Computed values

C₁₂H₁₀Cl₂Cu₂N₂ [P2₁/c] by r2SCAN+rVV10 → hole mass (along a) 4.0 m_e, hole mass (along b) 12 m_e
hannebachite (Ca₂(SO₃)₂·H₂O) by r²SCAN → electron Frohlich coupling 6.46, mean longitudinal polar phonon 51 meV
Sc4PdPtAl2 [Pmm2] by PET-OMat-S (machine-learned potential) → volume 19.6 Å³/atom
Y₅NiRu₄ [P4/mmm] by r²SCAN → permittivity at 633 nm (ε1) -3.3, permittivity at 633 nm (ε2) 11
YZr₅N₆ [C2/m] by r²SCAN → computed band gap 0.00 eV
Lu(SeO3)Cl [Pnma] by r²SCAN → hole Frohlich coupling 6.72, mean longitudinal polar phonon 43 meV
cotunnite HfO₂, N substituting for O, site 4c at 0.48 0.25 0.84 by HSE06 (remark: further charges may be stable) → transition level above valence band (+3/+1) 1.52 eV, transition level below conduction band (+3/+1) 3.46 eV, transition level above valence band (+1/-1) 1.80 eV, transition level below conduction band (+1/-1) 3.17 eV
Y₂Cu₂O₅ [Pnma] by r²SCAN → mean field temperature 222 K, Curie Weiss temperature -127 K
Pd3As2S8 [P-3m1] by r2SCAN+rVV10 → electron density of states mass 0.81 m_e, effective density of conduction states at 300 K 1.8e+19 per cm³, distance to the next conduction band 0.85 eV, hole mass 1.6 m_e, hole density of states mass 2.8 m_e, effective density of valence states at 300 K 1.1e+20 per cm³
C₆H₃Cl₃ [C2/c], at 3 GPa by r2SCAN+D3(BJ) → computed band gap 3.39 eV
SrAg₂O₄ [I4₁/a] by r2SCANh → computed band gap 2.18 eV
VCrBC [Cmcm] by r²SCAN → bulk modulus 308 GPa
B2 SmRh by r²SCAN → interband ε2 (0.5 eV) 72, interband ε2 (0.75 eV) 46, interband ε2 (1 eV) 31, interband ε2 (1.25 eV) 23, interband ε2 (1.5 eV) 18, interband ε2 (2 eV) 13
ordered Hg₀.₈Zn₀.₂Te [R3m] by r2SCAN+rVV10 → bulk over shear modulus 3.06, longitudinal sound speed 2.92 km/s, transverse sound speed 1.39 km/s, mean sound speed 1.57 km/s, Debye temperature 145 K, minimum lattice thermal conductivity 0.31 W/(m K)
TiOBr [Pmmn] by r2SCAN+U+rVV10 → Curie Weiss temperature -23 K
NbSI₂ [P1] by r2SCAN+D4, an upper bound → depth of the polar well 3.2 meV per atom, barrier to reversing the polarisation 26.4 meV per atom
LaYRhCu [Amm2] by r²SCAN → elastic constant (C11) 92.4 GPa, elastic constant (C12) 64.1 GPa, elastic constant (C13) 68.9 GPa, elastic constant (C22) 100 GPa, elastic constant (C23) 52.9 GPa, elastic constant (C33) 90.2 GPa
V2Mn3Ge2 [R3m] by r²SCAN → permittivity at 633 nm (ε1) 11, permittivity at 633 nm (ε2) 23
Y₂NiSn₆ [Cmmm] by r²SCAN → volume 24.2 Å³/atom
HfPdZnIn [F4̄3m] by r²SCAN → electrons per atom (filled shells, Hf 5d) 3.3, band centre from the Fermi level (filled shells, Hf 5d) -2.87 eV, electrons per atom (filled shells, Pd 4d) 9.2, band centre from the Fermi level (filled shells, Pd 4d) -4.02 eV, electrons per atom (filled shells, Zn 3d) 9.9, band centre from the Fermi level (filled shells, Zn 3d) -8.19 eV
ScRh₈ [I4/mmm] by r²SCAN → colour CIELAB (L*) 88, colour CIELAB (a*) 1, colour CIELAB (b*) 2, colour CIELAB (C*) 3
YAlO₃ [Pnma], -1.2% uniaxial strain along [100] by r2SCAN+D3(BJ) → lowest optical phonon at the zone centre (negative if imaginary) 131.2 cm⁻¹, mean electronic relative permittivity 3.857, long-wavelength refractive index (mean over directions) 1.964; vs experimental value: unstrained YAlO3 (Pnma): refractive index 1.97 (mean index); unstrained YAlO3 (orthorhombic distorted perovskite (Pbnm), Pnma): electronic permittivity 3.7 (single crystal, along c, 300 K, spectroscopic ellipsometry)
Mn5Ru [Cmmm] by r²SCAN → volume 14.2 Å³/atom
ScCuOS [R3̄m] by SevenNet-0 (machine-learned potential) → bulk modulus 108 GPa
Ta₃Mn₈Si [P3m1] by r²SCAN → states at the Fermi level 0.71 per eV per atom
SrScIr4 [F-43m] by r²SCAN → plasma frequency 3.49 eV, rms Fermi velocity 2.95 ×10⁵ m/s, resistivity times mean free path 13.4 ×10⁻¹⁶ Ω m²
Ruddlesden–Popper Sr₂FeO₃F, neutral vacancy on the Fe sublattice, Fe-rich by r2SCAN+U → change of net moment 2 μB
glassy (SiO₂)₀.₇₅(La₂O₃)₀.₁₅(B₂O₃)₀.₁ by r2SCAN+rVV10 (remark: a learned potential made the glass) → harmonic heat capacity (500 K) 0.695 J/(g K), harmonic heat capacity (600 K) 0.737 J/(g K)
AlTa₇N₈ [Fm3̄m] by r²SCAN (remark: has imaginary modes; without LO-TO splitting) → top optical phonon 612 cm-1
Ti₃Pt₂NiSi₃ [Cm] by HSE06 → density 7.898 g/cm³, mean distance to the nearest neighbour 2.444 Å, lattice constant a 7.038 Å, lattice constant b 12.19 Å, lattice constant c 7.040 Å, β of the conventional cell 109.5 °
Mg2MnF6 [P-31m] by r2SCAN+U → net moment 0.00 μB/atom
Ca₂MgCu₄Si₃ [P4̄m2] by r²SCAN → states at the Fermi level 0.38 per eV per atom